[r²SCAN+rVV10] URa2S4 (No. 55): electrons per atom (filled shells, U 6d) = 2.3, electrons per atom (filled shells, U 5f) = 2.9, band centre from the valence band top (filled shells, U 5f) = -0.90 eV, electrons per atom (filled shells, S 3p) = 5.0, band centre from the valence band top (filled shells, S 3p) = -2.66 eV
[HSE06] Zr2CuNaF11 (No. 2), (010) slab, F termination above F and Zr, from the bulk band edges: surface ionization energy = 9.78 eV
[r²SCAN with HSE06 band edges] YAG (YAG), Ti at the Al position (Ti_{Al}), site 16a at 0 0 0: unpaired electrons (charge +1) = 0.00, unpaired electrons (charge 0) = 1, unpaired electrons (charge -1) = 2
[r²SCAN] Ga5Pt2Mg5 (No. 12): calculated band gap = 0.00 eV
[PET-OMAD-S+D3(BJ) (machine-learned potential)] C12H12N2Te2 (No. 2), at 3 GPa: volume = 9.1 Å³ per atom [measured: C12H12N2Te2 (P-1) at ambient pressure: volume 11.63 Å³/atom (93 K, diffraction)]
[r²SCAN] Gd2OSe2 (No. 62): rms displacement along one axis at 298 K (Gd) = 0.084 Å, rms displacement along one axis at 298 K (O) = 0.083 Å, rms displacement along one axis at 298 K (Se) = 0.092 Å
[PBEsol] WBa2O3F4 (No. 9), Br at the F position (Br_{F}) (site 3 of 4), 1 in 16 (remark: doubtful: the cell isn't fully relaxed): calculated widest gap near the Fermi level = 2.676 eV, calculated gap between filled and empty levels = 2.676 eV
[PBEsol] CdPb5Se3Te3 (No. 156), -1.5% biaxial strain in the (11-20) plane: mean electron effective mass = 0.16 electron masses
[r²SCAN] IrRu3La2 (No. 166): electrons per atom (filled shells, La 5d) = 2.3, band centre from the Fermi level (filled shells, La 5d) = -2.49 eV, electrons per atom (filled shells, La 4f) = 0.2, band centre from the Fermi level (filled shells, La 4f) = -1.55 eV, electrons per atom (filled shells, Ru 4d) = 7.2, band centre from the Fermi level (filled shells, Ru 4d) = -2.14 eV
[HSE06] MgMnTeO6 (P312): calculated least direct gap = 4.26 eV, calculated band gap with spin-orbit coupling = 4.00 eV, density = 5.20 g/cm³, energy above competing phases = -22 meV/atom
[r²SCAN] Sn3Pd2Mg3 (No. 63), 119Sn Mössbauer resonance: mean isomer shift against CaSnO3 or SnO2 = 1.95 mm/s
[MACE-MPA-0 (machine-learned potential)] MnPtSi2 (P21): shear modulus (Hill average) = 42.77 GPa, Young's modulus (Hill average) = 108.3 GPa, Poisson's ratio (Hill average) = 0.267, longitudinal speed of sound in a polycrystal = 3.703 km/s, transverse speed of sound in a polycrystal = 2.089 km/s, elastic Debye temperature = 294.5 K
[r²SCAN] InZnLiCl6 (No. 163): volume = 22.3 Å³ per atom
[r²SCAN] Ag5Y4Ca (No. 123): interband ε2 (0.5 eV) = 89, interband ε2 (0.75 eV) = 47, interband ε2 (1 eV) = 19, interband ε2 (1.25 eV) = 8.8, interband ε2 (1.5 eV) = 6.4, interband ε2 (2 eV) = 5.1
[r²SCAN+U+rVV10] Fe2AgCsBr8 (No. 147): electron mass (in the ab plane) = 14 m_e, electron mass (along c) = 36 m_e
[r²SCAN+rVV10] Bi4Mg2ThBa2 (No. 12): field gradient Vzz (Ba) = 0.66 ×10²¹ V/m², field gradient's asymmetry (Ba) = 0.10, quadrupole coupling size (Ba) = 3.78 MHz, highest NQR line (Ba) = 1.89 MHz, field gradient Vzz (Th) = 9.43 ×10²¹ V/m², field gradient's asymmetry (Th) = 0.73
[r²SCAN+U] PuInKCl5 (No. 2): formation energy = -2.02 eV per atom
[r²SCAN and HSE06] europium hydride chloride (EuHCl) (No. 129): static dielectric constant = 8.7
[HSE06] WIr (P4/mmm), (110) surface, 7.8 Å film: density of states within about 0.2 eV of the Fermi level = 0.658 states/eV per atom
[r²SCAN] Zr3Pd4Ge2Si2 (Immm): reflectance (450 nm) = 50 %, reflectance (550 nm) = 48 %, reflectance (633 nm) = 49 %, reflectance (650 nm) = 49 %
[r²SCAN] Al3RhLa (No. 107): unscreened plasma energy of free electrons = 4.66 eV, least unscreened plasma energy over polarisations = 3.82 eV, lowest plasmon = 13.90 eV, plasmonic quality −ε1/ε2 at 633 nm = 0.39, sunlight absorbed by an opaque piece = 37 %, daylight through a 10 nm film = 31 %
[r²SCAN] ZrRu2Si2 (I4/mmm): states at the Fermi level = 0.32 per eV per atom
[r²SCAN+rVV10 and r²SCAN] BaTe2 (I4/mcm): strongest infrared line = 106 cm-1, strongest infrared line's intensity = 161 km/mol, total infrared intensity = 253 km/mol, highest polar longitudinal frequency = 130 cm-1
[MACE-MPA-0 (machine-learned potential)] KScS2 (P63/mmc): bulk modulus = 48 GPa